ZnTiO3(0001) [R-3]/CaGa4O7(20-1) [C2/c] interface by r2SCAN+rVV10 with HSE06 band edges -> valence offset (film less substrate) -0.180 eV, conduction offset (film less substrate) 0.0955 eV
HfSiO4 [I41/amd, tetragonal], (001) biaxial strain, ε = +1.5% by PBEsol (remark: without LO-TO splitting) -> highest zone-center phonon frequency 987 cm⁻¹ [experiment: unstrained HfSiO4 (I41/amd): highest zone-centre phonon = 1018 cm⁻¹ (Raman spectroscopy)]
film of NbGa3(001) [I4/mmm] on Ca3WO6(010) [P21/c] by r2SCAN+rVV10 (remark: this method failed a lab check: work of separation) -> work of separation 1.24 J/m²
Ba2MgAu3Ga4 [P-4m2, tetragonal] by r2SCAN -> reflectance (450 nm) 50 %, reflectance (550 nm) 55 %, reflectance (633 nm) 61 %, reflectance (650 nm) 61 %
Zr4N3 [Pm-3m, cubic] by r2SCAN (remark: the magnetic order is undecided) -> net magnetic moment 0.1 μB per atom
PdAl4Si [I41/amd, tetragonal] by BLYP -> density of states within about 0.4 eV of the Fermi level 0.284 states/eV per atom
RbKCo2Br6 [C2/c, monoclinic] by r2SCAN+U+rVV10 -> energy above hull 47 meV/atom, density 3.56 g/cm³
Sr2MnCl6 [P21/c, monoclinic] by r2SCAN+U+rVV10 -> electrons per atom (filled shells, Mn 3d) 5.2, band centre from the valence band top (filled shells, Mn 3d) -2.75 eV, electrons per atom (filled shells, Cl 3p) 5.7, band centre from the valence band top (filled shells, Cl 3p) -2.33 eV
MnRhIr3 [Cm, monoclinic], iridium-193 Mössbauer spectra by r2SCAN -> mean isomer shift against Ir metal 0.45 mm/s
synchysite CaCe(CO3)2F by r2SCAN+U -> energy above hull 0.0 meV/atom, density 3.98 g/cm³ [experiment: density = 3.9 g/cm³ (synchisite)]
MgPd3Sb2 [C2/m] by r2SCAN -> states at the Fermi level per eV per atom of its element (Pd 4d) 0.25, states at the Fermi level per eV per atom of its element (Sb 5s) 0.092, states at the Fermi level per eV per atom of its element (Sb 5p) 0.47
spinel MgIn2S4, at 600 kelvin by r2SCAN -> lattice thermal conductivity 3.2 W/(m K), isotopically pure lattice thermal conductivity 3.2 W/(m K), lattice thermal conductivity in 100 nm grains 1.9 W/(m K), lattice thermal diffusivity 1.8 mm²/s, isochoric heat capacity 1.80 MJ/(m³ K), heat capacity weighted anharmonic linewidth percent of frequency 4.6
LiYMo3O8 [P3m1, trigonal] by r2SCAN -> Curie Weiss temperature -794 K
W5Si3/Si(111), with segregated H by r2SCAN with HSE06 band edges (remark: this method failed its lab check) -> electron barrier 0.43 eV, hole barrier 0.69 eV
MnP-type WP [Pnma, orthorhombic] by HISS -> volume 14 Å³ per atom [experiment: volume = 14.39 Å³/atom (diffraction)]
ThFe2B2 [P6222, hexagonal] by r2SCAN -> formation energy -0.2 eV per atom
ScRhGa4 [Cmcm, orthorhombic] by r2SCAN -> reflectance (450 nm) 56 %, reflectance (550 nm) 60 %, reflectance (633 nm) 61 %, reflectance (650 nm) 61 %
tetragonal perovskite BaTiO3, Cu_Ti center by HSE06 (remark: further charges may be stable; By its imaginary polar vibration the perfect crystal would distort at 0 K, and these numbers are for the undistorted form) -> emission width at 300 K (hole capture at charge -3) 0.66 eV
Sr2Ni3RhGe4 [P-4m2, tetragonal] by r2SCAN -> shear modulus 48.3 GPa, Young's modulus 124 GPa, Poisson ratio 0.29, density 7.05 g/cm³, hydrostatic bulk modulus 96.6 GPa, universal anisotropy index 0.59
Y4AuC2 [Cmcm, orthorhombic] by r2SCAN -> mean Bader charge (Y) 1.65 e, mean Bader charge (Au) -2.00 e, mean Bader charge (C) -2.30 e
Sc4Co2PtZn [R-3m] by r2SCAN -> nearest neighbours (Sc–Co) 2.79 Å, nearest neighbours (Sc–Pt) 2.79 Å, nearest neighbours (Sc–Zn) 2.80 Å
La4Bi2Te [I-42d, tetragonal] by r2SCAN+rVV10 -> nearest neighbours (La–Te) 3.20 Å, nearest neighbours (La–Bi) 3.27 Å
Sr2FeZnO6 [Fm-3m], at 6 GPa by HSE06 -> theoretical band gap 0.0 eV
MgNiGe [I4/mmm, tetragonal] by r2SCAN -> field gradient Vzz (Mg) -0.78 ×10²¹ V/m², field gradient's asymmetry (Mg) 0.00, quadrupole coupling size (Mg) 3.77 MHz, highest NQR line (Mg) 1.13 MHz, field gradient Vzz (Ni) -1.65 ×10²¹ V/m², field gradient's asymmetry (Ni) 0.49
Fe2CoNiN [P4/mmm, tetragonal] by r2SCAN -> mean Bader charge (Fe) 0.64 e, mean Bader charge (Co) -0.03 e, mean Bader charge (Ni) 0.19 e, mean Bader charge (N) -1.44 e
amorphous Sn0.8Ta0.2O2.1 on GaN by r2SCAN (remark: a learned potential made the glass) -> insulator density 6.277 g/cm³, insulator's optical permittivity 3.872
YMg2MnH8 [P-3m1, trigonal] by r2SCAN -> distance to the next valence band 0.01 eV
La5Cu2Sb [I4/mcm, tetragonal] by r2SCAN -> magnetisation 0.019 T, spin polarisation at Fermi level 11 %
SnV2Cl6 [C2/m, monoclinic] by r2SCAN+U+rVV10 -> mean Bader basin volume (Sn) 22.2 Å³, mean Bader basin volume (V) 11.5 Å³, mean Bader basin volume (Cl) 29.1 Å³
TaW7 [R-3m, rhombohedral] by r2SCAN -> mean Bader basin volume (Ta) 14.1 Å³, mean Bader basin volume (W) 16.4 Å³
SrTa2O6 [P-31m, trigonal], CB electrons by HSE06+SOC -> highest power factor over relaxation time (300 K) 13 ×10¹⁰ W/(m K² s), highest power factor over relaxation time (600 K) 23 ×10¹⁰ W/(m K² s), highest power factor over relaxation time (900 K) 25 ×10¹⁰ W/(m K² s)
CdAlSbTe [R3m], Te vacancy by HSE06 (remark: further charges may be stable) -> transition level above valence band (+2/0) 0.48 eV, transition level below conduction band (+2/0) 1.29 eV, transition level above valence band (0/-2) 1.43 eV, transition level below conduction band (0/-2) 0.35 eV